{"compound": "CO2 (carbon dioxide)", "space_group": "R-3c, #167", "system": "under 3 GPa", "method": "LDA", "softest optical mode frequency at q = 0 (negative if unstable) [cm-1]": 31.94}
{"compound": "Si2N2O (disilicon dinitride oxide)", "space_group": "Cmc2_1, #36", "system": "(100) in-plane biaxial strain of -0.8%", "method": "GGA-PBEsol", "softest optical mode frequency at q = 0 (negative if unstable) [cm-1]": 188.8, "average lattice thermal conductivity at 300 K [W/m-K]": 79.00, "Tr(κL)/3 at 300 K with zero isotopic mass variance [W/m-K]": 80.16}
{"compound": "SnGe2", "space_group": "P-3m1, #164", "method": "GGA-PBEsol", "softest optical mode frequency at q = 0 (negative if unstable) [cm-1]": 39.18}
{"compound": "NbAg4", "space_group": "I4/m, #87", "system": "(001) in-plane biaxial strain of -2%", "method": "PET-OMAD-S (machine-learned potential)", "softest optical mode frequency at q = 0 (negative if unstable) [cm-1]": 118.6}
{"compound": "Hf2TiSiO8", "space_group": "I-4m2, #119", "system": "under 9 GPa", "method": "GGA-PBEsol", "softest optical mode frequency at q = 0 (negative if unstable) [cm-1]": 54.91, "average lattice thermal conductivity at 300 K [W/m-K]": 4.543, "phonon thermal conductivity κph in the plane normal to c at 300 K [W/m-K]": 4.665, "c-axis κ_lat at 300 K [W/m-K]": 4.298, "Tr(κL)/3 at 300 K with zero isotopic mass variance [W/m-K]": 4.551}
{"compound": "15R-carborundum", "space_group": "R3m, #160", "system": "under 15 GPa", "method": "GGA-PBEsol", "softest optical mode frequency at q = 0 (negative if unstable) [cm-1]": 161.1, "one-third of the trace of the high-frequency dielectric tensor": 7.049, "n_avg (long-wavelength limit, mean over directions)": 2.655, "optical birefringence (extraordinary minus ordinary)": 0.054, "measured": "SiC (15-layer polytype, R3m): size of the birefringence 0.0474 (doped, at 584 nm, interference fringes in a prism); SiC (15R, R3m) at ambient pressure: electronic permittivity 6.52 (in the basal plane, 300 K), refractive index 2.69 (at 589.5 nm, along c, 300 K)"}
{"compound": "KAgF6", "space_group": "R-3m", "method": "r2SCAN+D4", "softest optical mode frequency at q = 0 (negative if unstable) [cm-1]": -53.06, "one-third of the trace of the high-frequency dielectric tensor": 2.806, "n_avg (long-wavelength limit, mean over directions)": 1.675}
{"compound": "C2BiO3", "space_group": "C2/m, #12", "system": "(100) in-plane biaxial strain of -0.8%", "method": "HSE06+D3", "softest optical mode frequency at q = 0 (negative if unstable) [cm-1]": 66.03}
{"compound": "AgFe2IO6", "space_group": "R3", "method": "GGA-PBEsol", "softest optical mode frequency at q = 0 (negative if unstable) [cm-1]": 78.52}
{"compound": "Na2RuCl6", "space_group": "R-3, #148", "system": "lattice parameters set to Na2RuBr6 values", "method": "r2SCAN+rVV10", "remark": "doubtful: the run may have ended in a false, metastable or unconverged electronic or spin state", "softest optical mode frequency at q = 0 (negative if unstable) [cm-1]": -435.6}
{"compound": "full-Heusler VMn2Si", "system": "under 7.5 GPa", "method": "GGA-PBEsol", "softest optical mode frequency at q = 0 (negative if unstable) [cm-1]": 255.1}
{"compound": "MoV2C2", "space_group": "R-3m, #166", "system": "lattice parameters set to ZrV2C2 values", "method": "PET-MAD-S 1.6 (machine-learned potential)", "softest optical mode frequency at q = 0 (negative if unstable) [cm-1]": 155.8}
{"compound": "Ni2PdS4", "space_group": "Cmmm, #65", "system": "under 6 GPa", "method": "HSE", "softest optical mode frequency at q = 0 (negative if unstable) [cm-1]": -169.5}
{"compound": "CN", "space_group": "Pnnm, #58", "system": "(010) in-plane biaxial strain of -0.5%", "method": "GGA-PBEsol", "softest optical mode frequency at q = 0 (negative if unstable) [cm-1]": 298.7, "average lattice thermal conductivity at 300 K [W/m-K]": 497.9, "Tr(κL)/3 at 300 K with zero isotopic mass variance [W/m-K]": 508.2}
{"compound": "AlLa2Y", "space_group": "P4/mmm, #123", "system": "lattice parameters set to MgLa2Y values", "method": "HSE", "softest optical mode frequency at q = 0 (negative if unstable) [cm-1]": -33.87}
{"compound": "In6SbPTe4", "space_group": "C2/m", "method": "r²SCAN", "softest optical mode frequency at q = 0 (negative if unstable) [cm-1]": 42.59}